The first ionization energy is 528 kJ/mol for Pr, 533 kJ/mol for Nd, 539 kJ/mol for Pm, 545 kJ/mol for Sm, 547 kJ/mol for Eu and 593 kJ/mol for Gd.